{"formula": "cubic cadmium telluride", "xc": "r2SCAN+rVV10", "bulk-to-shear modulus ratio": 3.12, "longitudinal wave speed cL [km/s]": 3.24, "shear wave velocity [km/s]": 1.54, "vm [km/s]": 1.73, "Debye temperature (ΘD) [K]": 158, "theoretical minimum κL [W m⁻¹ K⁻¹]": 0.33, "measured": "longitudinal speed of sound = 3.08 km/s, transverse speed of sound = 1.7 km/s (zincblende, 300 K), Debye temperature = 161 K (calorimetric, low-temperature heat capacity)"}
{"formula": "Ti6FeCo", "sg": "I4/mmm", "xc": "DFT-r2SCAN", "remark": "metallic, and in good metals electrons carry most of the heat", "bulk-to-shear modulus ratio": 1.94, "longitudinal wave speed cL [km/s]": 6.15, "shear wave velocity [km/s]": 3.40, "vm [km/s]": 3.79, "Debye temperature (ΘD) [K]": 455, "theoretical minimum κL [W m⁻¹ K⁻¹]": 1.2}
{"formula": "Rb2MgH4", "sg": "Pnma", "xc": "DFT-r2SCAN", "bulk-to-shear modulus ratio": 1.88, "longitudinal wave speed cL [km/s]": 3.19, "shear wave velocity [km/s]": 1.78, "vm [km/s]": 1.98, "Debye temperature (ΘD) [K]": 216, "theoretical minimum κL [W m⁻¹ K⁻¹]": 0.50}
{"formula": "Ti2VO5(OH)", "sg": "P21/c, No. 14", "xc": "r2SCAN+U", "bulk-to-shear modulus ratio": 2.10, "longitudinal wave speed cL [km/s]": 8.18, "shear wave velocity [km/s]": 4.41, "vm [km/s]": 4.92, "Debye temperature (ΘD) [K]": 686, "theoretical minimum κL [W m⁻¹ K⁻¹]": 2.1}
{"formula": "Nd2Co2SiC", "sg": "Immm, No. 71", "xc": "DFT-r2SCAN", "remark": "metallic, and in good metals electrons carry most of the heat", "bulk-to-shear modulus ratio": 2.71, "longitudinal wave speed cL [km/s]": 4.81, "shear wave velocity [km/s]": 2.39, "vm [km/s]": 2.68, "Debye temperature (ΘD) [K]": 306, "theoretical minimum κL [W m⁻¹ K⁻¹]": 0.78}
{"formula": "ZnCrTi(PO4)3", "sg": "R3c, No. 161", "xc": "r2SCAN+U", "bulk-to-shear modulus ratio": 2.39, "longitudinal wave speed cL [km/s]": 8.20, "shear wave velocity [km/s]": 4.25, "vm [km/s]": 4.76, "Debye temperature (ΘD) [K]": 620, "theoretical minimum κL [W m⁻¹ K⁻¹]": 1.8}
{"formula": "Zr2CuSi", "sg": "P21/m, No. 11", "xc": "DFT-r2SCAN", "remark": "metallic, and in good metals electrons carry most of the heat", "bulk-to-shear modulus ratio": 1.93, "longitudinal wave speed cL [km/s]": 6.07, "shear wave velocity [km/s]": 3.36, "vm [km/s]": 3.74, "Debye temperature (ΘD) [K]": 426, "theoretical minimum κL [W m⁻¹ K⁻¹]": 1.0}
{"formula": "C9H12O3S", "sg": "P21", "xc": "r2SCAN+rVV10", "bulk-to-shear modulus ratio": 2.01, "longitudinal wave speed cL [km/s]": 3.89, "shear wave velocity [km/s]": 2.12, "vm [km/s]": 2.37, "Debye temperature (ΘD) [K]": 337, "theoretical minimum κL [W m⁻¹ K⁻¹]": 1.0}